As measured, bulk MgBr2 (P-3m1) has a band gap of 8.2 eV.
Q: What does LDA (VWN) give for a free-standing 2D crystal of CdI2-type magnesium bromide (4-layer slab)?
A: The calculated direct band gap is 4.258 eV.

Q: What does a calculation of effective masses (r2SCAN on HSE06's structure, without spin-orbit coupling) give for rhombohedral lead tellurite [R3m, rhombohedral]?
A: The mh* along the lightest direction is 0.33 m0, the effective hole mass mh* along the direction of largest mass is 0.59 m0, the splitting between the top two valence bands at the VBM is 1.92 eV, the smallest vertical gap to the next band up among states near the conduction band edge is 0.34 eV and the minimum VB1–VB2 splitting over states near the VBM is 1.82 eV.

Q: What does r2SCAN, for the best-conducting or the mean polarisation give for Ca5Ga3 [I4/mcm] (remark: above a zero of ε1 at 1.34 eV that is too damped to count)?
A: The lowest plasmon energy for the most conductive or the average polarisation is 11.28 eV.

Task: estimate the DFT (PBEsol) result for tetragonal CaCu2O4 [I41/a, tetragonal].
Answer: calculated minimum vertical gap between the valence and conduction bands 0.76 eV

Task: estimate the DFT-LDA result for hcp hafnium [P63/mmc, hexagonal].
Answer: average DOS within approximately ±0.2 eV of the Fermi level 0.825 states/eV per atom, orientationally averaged unscreened plasma frequency 4.225 eV, ab-plane unscreened plasma frequency 4.141 eV, unscreened plasma frequency along c 4.388 eV, directionally averaged resistivity–mean free path product 13.57 10⁻¹⁶ Ω m² and (ρλ)_ab 15.11 10⁻¹⁶ Ω m²

Q: What does DFT-LDA give for rhombohedral HfZrN2Cl2 [R3m, rhombohedral]?
A: The calculated largest Eg near the Fermi energy is 1.784 eV and the calculated ε(lowest unoccupied) − ε(highest occupied) is 1.784 eV.

In experiments on unstrained BP (F-43m), the volume is 11.68 Å³/atom (diffraction).
Q: What does PBEsol+D3(BJ) give for zinc-blende BP [F-43m] (-1.2% biaxial strain in the (001) plane)?
A: The atomic volume is 11 Å3/atom.

Task: estimate the HSE06 hybrid DFT result for rhombohedral In3O3(BO3) [R3, rhombohedral].
Answer: calculated energy gap 2.5 eV

Task: estimate the DFT (PBE) result for tetragonal lithium hexafluoromolybdate(IV) [P42/mnm, tetragonal].
Answer: maximum local moment m_max 1.08 Bohr magnetons, magnetic polarization J 0.22 T, magnitude of the spin polarisation of the Fermi-level density of states 100 % and energy of the lowest non-ferromagnetic order relative to the ferromagnetic state 0.0 meV per magnetic atom

Q: What does DFT (PBEsol) give for rhombohedral Bi2CoAlO6 [R3, rhombohedral]?
A: The hole effective mass mh* harmonically averaged over directions is 1.796 m0.

Q: What does r2SCAN meta-GGA give for hexagonal ZnMoN2 [P63mc, hexagonal] (temperature: 300)?
A: The isotope-pure κph at T = 300 K, averaged over directions (BTE, r2SCAN) is 19.94 W/(m·K), the four-phonon contribution to the total scattering rate of heat-carrying phonons at 300 K (BTE, r2SCAN) is 7 % and the phonon mean free path at 50% cumulative lattice thermal conductivity at 300 K (BTE, r2SCAN) is 23.4 nm.

Q: What does r2SCAN meta-GGA give for Li5Cr2H13 [P1]?
A: The density is 1.57 g/cm^3, the energy above the lowest-energy combination of other phases is 30 meV/atom and the E_coh per atom is 2.51 eV/atom.

Q: What does r2SCAN+rVV10 give for trigonal In3SBr7 [P3m1, trigonal]?
A: The heat of formation is -1.0 eV/atom.

Task: estimate the r2SCAN+rVV10 result for trigonal PbSnTe4 [P3m1, trigonal].
Answer: heat of formation -0.1 eV/atom

Task: estimate the r2SCAN+rVV10 result for the (211) surface of antiperovskite La3PbC.
Answer: E_surf 1.1 J m-2

Task: estimate the HSE06@PBE result for rhombohedral KLaO2 [R-3m, rhombohedral].
Answer: calculated direct band gap 5.375 eV